monoclinic Zr5N2 (C2/c) | r2SCAN meta-GGA | volume: 17.3 Å³ per atom
rhombohedral potassium lanthanum sulfide (R-3m) | DFT (PBEsol) | volume: 28.2 Å³ per atom; vs experiment: volume 28.79 Å³/atom (300 K, diffraction)
SnSiGe2 (Pmm2), -0.8% uniaxial strain along [100] | HSE06 hybrid DFT | volume: 24.8 Å³ per atom
Cs3AgO (Pm-3m) | r2SCAN meta-GGA | volume: 40.3 Å³ per atom
monoclinic GaInPd2ScLa (P2/m), 1 + 1 superlattice | PET-OMAD-S (machine-learned potential) | volume: 20.6 Å³ per atom
monoclinic Sb2F5 (C2) | r²SCAN+rVV10 | volume: 16.2 Å³ per atom
monoclinic Ti2BaSe5 (P21/m) | r2SCAN meta-GGA | volume: 25.5 Å³ per atom
Cs2LiNbTe4 (Fddd) | r²SCAN+rVV10 | volume: 40.6 Å³ per atom
triclinic C8H16CuN8Ni (P-1) | r²SCAN+rVV10 | volume: 9.3 Å³ per atom; vs experiment: volume 10.11 Å³/atom (diffraction)
monoclinic TiFe2BaO6 (Cm) | r²SCAN+U | volume: 12.4 Å³ per atom
trigonal Nb5TiC3 (P31m) | DFT (PBEsol) | volume: 13.6 Å³ per atom
hexagonal Bi3AgZr5 (P63/mcm) | r2SCAN meta-GGA | volume: 22.6 Å³ per atom
orthorhombic TiZr2NbN2 (Amm2) | DFT (PBEsol) | volume: 14.2 Å³ per atom
orthorhombic Ir3TaTi2 (Pmma) | r2SCAN meta-GGA | volume: 15.3 Å³ per atom
RhPd7 (R-3m) | r2SCAN meta-GGA | volume: 14.9 Å³ per atom
Na4SnO4 (Cmcm) | r2SCAN meta-GGA | volume: 14.9 Å³ per atom; vs experiment: Na4SnO4 (P-1): volume 15.05 Å³/atom (293 K, diffraction)
MgC2 (P42/mnm) | r2SCAN meta-GGA | volume: 12.7 Å³ per atom
tetragonal Ni9CoFe2 (P4/mmm) | EAM (force field) | volume: 11.0 Å³ per atom
Tl3Ag(SeO4)2 (P-3m1) | r2SCAN meta-GGA | volume: 17.1 Å³ per atom
orthorhombic Au2Pt5Zr (Fmmm) | r2SCAN meta-GGA | volume: 16.4 Å³ per atom
tetragonal Ta4TiC4 (I4/m) | DFT (PBEsol) | volume: 11.9 Å³ per atom
Cs2InTiCl6 (Immm) | r²SCAN+U+rVV10 | volume: 31.2 Å³ per atom
orthorhombic Ga2PtHf (Cmcm) | HSE06 hybrid DFT | volume: 16.6 Å³ per atom
Zr2AgCu (P4/mmm) | AM05 | volume: 17.6 Å³ per atom